{"formula": "PtBiSb", "sg": "P213", "xc": "r2SCAN", "enthalpy of formation [eV per atom]": -0.4}
{"formula": "BiRbS2", "sg": "R-3m", "xc": "PET-OMAD-S (machine-learned potential)", "enthalpy of formation [eV per atom]": -0.8}
{"formula": "SnPdAuIn", "sg": "P3m1", "xc": "PBE", "enthalpy of formation [eV per atom]": -0.4}
{"formula": "Hg2CuAsSe4", "sg": "Cm", "xc": "r2SCAN+rVV10", "enthalpy of formation [eV per atom]": -0.2}
{"formula": "Co3B", "sg": "Pnma", "xc": "PBE", "enthalpy of formation [eV per atom]": -0.2}
{"formula": "Ge2(SH)2S3", "sg": "Fdd2", "xc": "r2SCAN+rVV10", "enthalpy of formation [eV per atom]": -0.3}
{"formula": "Ga5CoSc", "sg": "P4/mmm", "xc": "PBE", "enthalpy of formation [eV per atom]": -0.4}
{"formula": "YB2C2", "sg": "P4/mbm", "xc": "PBE", "enthalpy of formation [eV per atom]": -0.5}
{"formula": "YbCs2I2Br2", "sg": "I4/mmm", "xc": "r2SCAN+rVV10", "enthalpy of formation [eV per atom]": -2.0}
{"formula": "RhCaKH6", "sg": "F-43m", "xc": "r2SCAN", "enthalpy of formation [eV per atom]": -0.5}
{"formula": "Ta5C4", "sg": "I4/m", "xc": "PBE", "enthalpy of formation [eV per atom]": -0.6}
{"formula": "RuSnS", "sg": "P2_1/c", "xc": "r2SCAN+rVV10", "enthalpy of formation [eV per atom]": -0.4}
{"formula": "CaMgAu", "sg": "Pnma", "xc": "PBE", "enthalpy of formation [eV per atom]": -0.7}
{"formula": "Ta5Sb4", "sg": "I4/m", "xc": "r2SCAN", "enthalpy of formation [eV per atom]": -0.2}
{"formula": "delafossite AlAgO2", "sg": "R-3m", "xc": "r2SCAN+rVV10", "enthalpy of formation [eV per atom]": -2.2}
{"formula": "A-type Pr2O3", "xc": "r2SCAN", "enthalpy of formation [eV per atom]": -3.5, "measured": "formation enthalpy -1810 kJ/mol (powder, 298 K, solution calorimetry)"}
{"formula": "CaFeO2", "sg": "P-421m", "xc": "r2SCAN+U", "enthalpy of formation [eV per atom]": -2.4}
{"formula": "AlBiO3", "sg": "P4mm", "xc": "r2SCAN", "enthalpy of formation [eV per atom]": -2.3}
{"formula": "Pt5Zr2HfSc2", "sg": "Cmcm", "xc": "r2SCAN", "enthalpy of formation [eV per atom]": -1.2}
{"formula": "NaB2AsO6", "sg": "P-31c", "xc": "r2SCAN", "enthalpy of formation [eV per atom]": -2.1}
{"formula": "CdNaCl3", "sg": "R-3", "xc": "r2SCAN+rVV10", "enthalpy of formation [eV per atom]": -1.7}
{"formula": "Be2Pt", "sg": "Fm-3m", "xc": "HSE06", "enthalpy of formation [eV per atom]": -0.3}
{"formula": "MnNi3O4", "sg": "Pm-3m", "xc": "r2SCAN+U", "enthalpy of formation [eV per atom]": -1.4}
{"formula": "HgCd2SeTe2", "sg": "I-4m2", "xc": "r2SCAN", "enthalpy of formation [eV per atom]": -0.5}